At the GW (G0W0 from PBE) level, LiF in Fm-3m shows a computed smallest direct gap of 13.56 eV. Experimentally, it has a band gap of 13.7 eV (rock salt, mostly low-temperature values).
According to HSE06@PBE, vacancy-ordered double perovskite Cs2SnCl6 in Fm-3m (-0.5% biaxial strain in the (001) plane) has a computed smallest direct gap of 4.001 eV. Experiment gives unstrained Cs2SnCl6 (Fm-3m) an optical gap of 4.53 eV (powder, diffuse reflectance).